Simulation summary

[r²SCAN] CaY(BO3)2 (R-3): modulus of elasticity in shear = 40.0 GPa, E = 106 GPa, Poisson's ratio = 0.33, volumetric mass density = 3.33 g/cm^3, bulk modulus under hydrostatic loading = 97.8 GPa, elastic anisotropy (universal index) = 1.4
[r²SCAN] rhombohedral Dy₂Fe₁₇C₃ (R3̄m, #166): modulus of elasticity in shear = 82 GPa, E = 210 GPa
[r²SCAN+rVV10] ZnGaPS (R3m): modulus of elasticity in shear = 46 GPa, E = 118 GPa
[r²SCAN] monoclinic lithium superoxide (P2₁/c, #14): modulus of elasticity in shear = 17.4 GPa, E = 44.9 GPa, Poisson's ratio = 0.29, volumetric mass density = 2.07 g/cm^3, bulk modulus under hydrostatic loading = 28.2 GPa, elastic anisotropy (universal index) = 7.0
[r²SCAN] Ca2Pd4InGe3 (P-4m2): modulus of elasticity in shear = 25.7 GPa, E = 70.9 GPa, Poisson's ratio = 0.38, volumetric mass density = 7.15 g/cm^3, bulk modulus under hydrostatic loading = 93.2 GPa, elastic anisotropy (universal index) = 0.50
[r²SCAN] tetragonal LaNiRuB₂ (I4̄m2, #119): modulus of elasticity in shear = 76.4 GPa, E = 192 GPa, Poisson's ratio = 0.26, volumetric mass density = 7.36 g/cm^3, bulk modulus under hydrostatic loading = 128 GPa, elastic anisotropy (universal index) = 0.66
[r²SCAN+U] LiVO(PO4) (Pnma): modulus of elasticity in shear = 63.6 GPa, E = 160 GPa, Poisson's ratio = 0.26, volumetric mass density = 3.35 g/cm^3, bulk modulus under hydrostatic loading = 104 GPa, elastic anisotropy (universal index) = 0.66
[r²SCAN] tetragonal Ni₁₂AlSi₃ (P4/mmm, #123): modulus of elasticity in shear = 117 GPa, E = 301 GPa, Poisson's ratio = 0.28, volumetric mass density = 8.03 g/cm^3, bulk modulus under hydrostatic loading = 230 GPa, elastic anisotropy (universal index) = 0.38
[r²SCAN] monoclinic Sc₆SiAs₂Te₃ (C2/m, #12): modulus of elasticity in shear = 50.6 GPa, E = 125 GPa, Poisson's ratio = 0.23, volumetric mass density = 5.00 g/cm^3, bulk modulus under hydrostatic loading = 76.8 GPa, elastic anisotropy (universal index) = 0.42
[r²SCAN] monoclinic Ti₄Ge₃Si (P2₁/m, #11): modulus of elasticity in shear = 84.9 GPa, E = 212 GPa, Poisson's ratio = 0.25, volumetric mass density = 5.81 g/cm^3, bulk modulus under hydrostatic loading = 140 GPa, elastic anisotropy (universal index) = 0.43
[r²SCAN] rhombohedral Ba₃CaRhO₆ (R3̄c, #167): modulus of elasticity in shear = 50.9 GPa, E = 131 GPa, Poisson's ratio = 0.29, volumetric mass density = 6.10 g/cm^3, bulk modulus under hydrostatic loading = 103 GPa, elastic anisotropy (universal index) = 0.14
[r²SCAN] monoclinic Hf₂ZrNi₄As₄ (Pm, #6): modulus of elasticity in shear = 69.9 GPa, E = 181 GPa, Poisson's ratio = 0.30, volumetric mass density = 9.34 g/cm^3, bulk modulus under hydrostatic loading = 148 GPa, elastic anisotropy (universal index) = 0.10
[r²SCAN] TiNb3Mo4 (Pmmm): modulus of elasticity in shear = 54.3 GPa, E = 150 GPa, Poisson's ratio = 0.38, volumetric mass density = 8.98 g/cm^3, bulk modulus under hydrostatic loading = 212 GPa, elastic anisotropy (universal index) = 1.1
[r²SCAN] orthorhombic SrCaPdAu (Amm2, #38): modulus of elasticity in shear = 21.7 GPa, E = 56.6 GPa, Poisson's ratio = 0.30, volumetric mass density = 6.80 g/cm^3, bulk modulus under hydrostatic loading = 47.5 GPa, elastic anisotropy (universal index) = 0.41
[r²SCAN] Sc6Ge2AsS3 (C2/m): modulus of elasticity in shear = 60.4 GPa, E = 148 GPa, Poisson's ratio = 0.22, volumetric mass density = 4.18 g/cm^3, bulk modulus under hydrostatic loading = 89.4 GPa, elastic anisotropy (universal index) = 0.31
[r²SCAN] kappa-phase Hf₉W₄Fe: modulus of elasticity in shear = 55 GPa, E = 147 GPa
[r²SCAN+rVV10] orthorhombic AgMnIn₂Se₄ (Fmm2, #42): modulus of elasticity in shear = 11.7 GPa, E = 32.1 GPa, Poisson's ratio = 0.37, volumetric mass density = 5.38 g/cm^3, bulk modulus under hydrostatic loading = 34.5 GPa, elastic anisotropy (universal index) = 2.8
[r²SCAN+rVV10] rhombohedral BaSb₂B₂O₇ (R32, #155): modulus of elasticity in shear = 38 GPa, E = 99 GPa
[r²SCAN+U] monoclinic Ti₂VO₅(OH) (P2₁/c, #14): modulus of elasticity in shear = 80.8 GPa, E = 209 GPa, Poisson's ratio = 0.29, volumetric mass density = 4.15 g/cm^3, bulk modulus under hydrostatic loading = 163 GPa, elastic anisotropy (universal index) = 0.57
[r²SCAN] zircon-type lutetium orthovanadate (I4₁/amd, #141): modulus of elasticity in shear = 58.1 GPa, E = 154 GPa, Poisson's ratio = 0.33, volumetric mass density = 6.29 g/cm^3, bulk modulus under hydrostatic loading = 149 GPa, elastic anisotropy (universal index) = 1.8 [measured: density 6.23 g/cm³ (zircon type), bulk modulus 147 GPa (powder, high-pressure X-ray diffraction in methanol-ethanol)]
[r²SCAN] orthorhombic Hf₈Ni₄N (Imma, #74): modulus of elasticity in shear = 71 GPa, E = 184 GPa
[r²SCAN+U] monoclinic Ca₂CrVO₆ (P2₁/c, #14): modulus of elasticity in shear = 107 GPa, E = 271 GPa, Poisson's ratio = 0.26, volumetric mass density = 4.36 g/cm^3, bulk modulus under hydrostatic loading = 191 GPa, elastic anisotropy (universal index) = 0.07
[r²SCAN] rhombohedral CaMnTe₂ (R3̄m, #166): modulus of elasticity in shear = 26 GPa, E = 67 GPa